Ba1 Cl8 Pb1 Sr2 in Pmmm, no. 47 by HSE06 => calculated band gap 5.43 eV
La1 Si1 Zn1 in P$\bar{6}$m2, no. 187 by r2SCAN => calculated band gap 0.00 eV
Ga1 Ge1 Mn1 in P4/nmm, no. 129, uniaxial strain ε = -1.6% along [100] by LDA+SOC => calculated band gap 0.00 eV
Ge1 Hf1 O7 Si1 Sn1 in P1, no. 1, uniaxially strained by -3.6% along [001], zero transverse strain by HSE06 => calculated band gap 4.10 eV
AcNbO4 in I41/a by r2SCAN => calculated band gap 4.96 eV
Ag4 Co1 Sc5 in P4/mmm, no. 123, (110) surface plane, thickness t = 6.9 Å by HSE06 => calculated band gap 0.00 eV
ZnSnTeO6 in P-31c by HSE06 => calculated band gap 2.52 eV
β-NiB$_4$O$_7$ by GW (G0W0@r2SCAN) => calculated band gap 5.38 eV
β-NaFeO2-type ZnGeN$_2$, uniaxial strain ε = +1.5% along [100] by r2SCAN => calculated band gap 2.24 eV; vs experiment: unstrained ZnGeN2 (orthorhombic, Pna21): band gap 3.3 eV (direct)
Al1 Ga1 O6 Sc2 in R$\bar{3}$, no. 148 by evGW0@r2SCAN => calculated band gap 7.49 eV
F2 In1 Lu1 O2 in Pc, no. 7 by r2SCAN50+SOC => calculated band gap 6.92 eV
WC-type NbN in P-6m2, +2.4% shear strain between [11-20] and [0001] by HSE06 => calculated band gap 0.00 eV; vs experiment: unstrained NbN (Fm-3m): band gap 0 eV (a metal, no gap)
Bi5 La1 O9 in Cm, no. 8 by HSE06 => calculated band gap 2.66 eV
Mo1 Pt3 in P6$_3$/mmc, no. 194 by HSE06 => calculated band gap 0.00 eV
Cs3 Pd2 Rb1 Te4 in C2, no. 5 by revPBE0 => calculated band gap 1.93 eV
Cu1 Ir1 O6 Te1 in P$\bar{3}$1c, no. 163 by HSE06 => calculated band gap 0.29 eV
ZnInAlTe4 in I-4 by HSE06 => calculated band gap 1.90 eV
P5 Sb1 in Cm, no. 8 by HSE06+D3(BJ) => calculated band gap 0.71 eV
Cd1 Cu1 O4 V1 in Cmcm, no. 63 by HSE06 => calculated band gap 2.34 eV
La1 Lu1 O2 in R$\bar{3}$m, no. 166 by PBEsol => calculated band gap 0.00 eV
RbInTe in Cmcm by HSE06 => calculated band gap 0.20 eV
W2Zr2Se3Te5 in P3m1, on the lattice of W2Mo2Se3Te5 by HSEsol => calculated band gap 0.00 eV
Ca2 Ge3 O8 in C2/m, no. 12 by DD-RSH-CAM with spin-orbit coupling => calculated band gap 6.86 eV
N3 Na3 Os1 in Cmcm, no. 63 by HSE06 => calculated band gap 3.28 eV